DFT results

r2SCAN gives Fe3Ni (space group I4/mmm, tetragonal) an energy above hull of 74 meV/atom, a cohesive energy of 4.65 eV/atom, a states at Fermi level of 0.74 per eV per atom, an unenhanced Sommerfeld coefficient of 6.92 mJ/(mol K²) and a density of 8.05 g/cm³.
r²SCAN+rVV10 predicts that β-Cu2HgI4 (space group I-42m, tetragonal) has a vibrational entropy (50 K) of 84.0 J/(mol K), a vibrational entropy (100 K) of 172.9 J/(mol K), a vibrational entropy (200 K) of 283.5 J/(mol K), a vibrational entropy (298 K) of 351.4 J/(mol K), a vibrational entropy (600 K) of 471.8 J/(mol K) and a vibrational entropy (1000 K) of 560.7 J/(mol K).
r²SCAN+U predicts that Ca2GaMoO6 (space group P21/c, monoclinic) has an isochoric heat capacity (50 K) of 21 J/(mol K), an isochoric heat capacity (100 K) of 77 J/(mol K), an isochoric heat capacity (200 K) of 157 J/(mol K), an isochoric heat capacity (298 K) of 196 J/(mol K), an isochoric heat capacity (600 K) of 233 J/(mol K) and an isochoric heat capacity (1000 K) of 243 J/(mol K).
r2SCAN gives Pd5SnSb (space group P4/mmm, tetragonal) an energy above hull of 10 meV/atom, a cohesive energy of 4.23 eV/atom, a states at Fermi level of 0.39 per eV per atom, an unenhanced Sommerfeld coefficient of 6.44 mJ/(mol K²), a density of 10.56 g/cm³ and a formation energy with spin-orbit coupling of -0.465 eV/atom.
PBEsol+DMFT gives HfTaCr (space group Imma, orthorhombic) an electronic heat capacity coefficient γ of 8.226 mJ/(mol K²).
r²SCAN+U gives Mg14NiCrO16 (space group P4/mmm, tetragonal) an energy above hull of 61 meV/atom, a states at Fermi level of 0.03 per eV per atom, an unenhanced Sommerfeld coefficient of 2.2 mJ/(mol K²) and a density of 3.92 g/cm³.
r2SCAN predicts that HfZr2C2 (space group Immm, orthorhombic) has an energy above hull of 70 meV/atom, a cohesive energy of 7.42 eV/atom, a states at Fermi level of 0.44 per eV per atom, an unenhanced Sommerfeld coefficient of 5.20 mJ/(mol K²), a density of 8.28 g/cm³ and a formation energy with spin-orbit coupling of -0.830 eV/atom.
PBEsol+DMFT gives Ba4CoCuSi6 (space group Fmm2, orthorhombic) an electronic heat capacity coefficient γ of 25.00 mJ/(mol K²).
r²SCAN+U predicts that α-PbO2-type MnF2 has an isochoric heat capacity (50 K) of 12.9 J/(mol K), an isochoric heat capacity (100 K) of 33.9 J/(mol K), an isochoric heat capacity (200 K) of 57.3 J/(mol K), an isochoric heat capacity (298 K) of 65.7 J/(mol K), an isochoric heat capacity (600 K) of 72.3 J/(mol K) and an isochoric heat capacity (1000 K) of 73.8 J/(mol K). When MnF2 (P42/mnm) is measured, the heat capacity is 66.78 J/(mol K) (298.15 K, low-temperature calorimetry).
r²SCAN+rVV10 gives vacancy-ordered double perovskite Cs2HfI6 an isochoric heat capacity (50 K) of 159.3 J/(mol K), an isochoric heat capacity (100 K) of 201.6 J/(mol K), an isochoric heat capacity (200 K) of 217.8 J/(mol K), an isochoric heat capacity (298 K) of 221.4 J/(mol K), an isochoric heat capacity (600 K) of 224.1 J/(mol K) and an isochoric heat capacity (1000 K) of 224.1 J/(mol K).
r2SCAN predicts that Ba4PaPu3O12 (space group C2/m) has an energy above hull of 14 meV/atom, a cohesive energy of 6.33 eV/atom, a states at Fermi level of 0.24 per eV per atom, an unenhanced Sommerfeld coefficient of 11.6 mJ/(mol K²), a density of 8.22 g/cm³ and a formation energy with spin-orbit coupling of -3.425 eV/atom.
r2SCAN gives LaY2Pt (space group Pnma) an energy above hull of 23 meV/atom, a cohesive energy of 5.19 eV/atom, a states at Fermi level of 0.80 per eV per atom, an unenhanced Sommerfeld coefficient of 7.56 mJ/(mol K²), a density of 7.15 g/cm³ and a formation energy with spin-orbit coupling of -0.718 eV/atom.
r²SCAN+rVV10 gives SiSe (space group Cmc21, orthorhombic) a vibrational entropy (50 K) of 9.0 J/(mol K), a vibrational entropy (100 K) of 22.6 J/(mol K), a vibrational entropy (200 K) of 44.0 J/(mol K), a vibrational entropy (298 K) of 60.2 J/(mol K), a vibrational entropy (600 K) of 92.2 J/(mol K) and a vibrational entropy (1000 K) of 117.0 J/(mol K).
r2SCAN predicts that La3Ge5 (space group Cmcm, orthorhombic) has an energy above hull of 50 meV/atom, a cohesive energy of 4.70 eV/atom, a states at Fermi level of 0.65 per eV per atom, an unenhanced Sommerfeld coefficient of 12.16 mJ/(mol K²) and a density of 6.76 g/cm³.
PBEsol+DMFT gives Co3Rh5 (space group P4/mmm) an electronic heat capacity coefficient γ of 65.192 mJ/(mol K²).
r2SCAN predicts that SrPd3Pt2 (space group P6/mmm, hexagonal) has an energy above hull of 78 meV/atom, a cohesive energy of 4.67 eV/atom, a states at Fermi level of 0.81 per eV per atom, an unenhanced Sommerfeld coefficient of 11.40 mJ/(mol K²), a density of 11.81 g/cm³ and a formation energy with spin-orbit coupling of -0.412 eV/atom.
r²SCAN+rVV10 gives C28H18Eu2N4O16S2 (space group P-1, triclinic) an energy above hull of 177 meV/atom, a cohesive energy of 5.41 eV/atom, a states at Fermi level of 0.13 per eV per atom, an unenhanced Sommerfeld coefficient of 22.4 mJ/(mol K²) and a density of 2.46 g/cm³.
r2SCAN predicts that La2Mg3Sn4 (space group Cmce, orthorhombic) has an energy above hull of 33 meV/atom, a cohesive energy of 3.46 eV/atom, a states at Fermi level of 0.41 per eV per atom, an unenhanced Sommerfeld coefficient of 8.82 mJ/(mol K²), a density of 5.72 g/cm³ and a formation energy with spin-orbit coupling of -0.576 eV/atom.
r2SCAN predicts that NiPdIn2 (space group P4/mmm) has a mean linear thermal expansion coefficient at 300 K of 19.44 10⁻⁶/K, a mean Grüneisen parameter at 300 K of 3.177, a heat capacity at constant pressure at 300 K of 103.56 J/(mol K) and an entropy at 298.15 K of 170.64 J/(mol K).
r2SCAN predicts that WMo2Al (space group P42/mmc, tetragonal) has an energy above hull of 10 meV/atom, a cohesive energy of 5.90 eV/atom, a states at Fermi level of 0.43 per eV per atom, an unenhanced Sommerfeld coefficient of 4.00 mJ/(mol K²), a density of 10.99 g/cm³ and a formation energy with spin-orbit coupling of -0.188 eV/atom.
PBEsol+DMFT gives Li2RhO3 (space group Immm, orthorhombic) (lattice fixed to that of Li2TaO3) an electronic heat capacity coefficient γ of 23.934 mJ/(mol K²).
r2SCAN predicts that Mg2ZnBN3 (space group P63/mmc, hexagonal) has a vibrational entropy (50 K) of 4.9 J/(mol K), a vibrational entropy (100 K) of 23.1 J/(mol K), a vibrational entropy (200 K) of 70.0 J/(mol K), a vibrational entropy (298 K) of 112.7 J/(mol K), a vibrational entropy (600 K) of 210.0 J/(mol K) and a vibrational entropy (1000 K) of 291.9 J/(mol K).
PBEsol+DMFT predicts that Fe2PdMn6 (space group C2/m) (-0.8% biaxial strain in the (001) plane) (remark: not the ground state) has an electronic heat capacity coefficient γ of 82.062 mJ/(mol K²).
r2SCAN gives α-Li3BO3 a vibrational entropy (50 K) of 2.1 J/(mol K), a vibrational entropy (100 K) of 13.3 J/(mol K), a vibrational entropy (200 K) of 49.7 J/(mol K), a vibrational entropy (298 K) of 87.5 J/(mol K), a vibrational entropy (600 K) of 179.9 J/(mol K) and a vibrational entropy (1000 K) of 261.1 J/(mol K).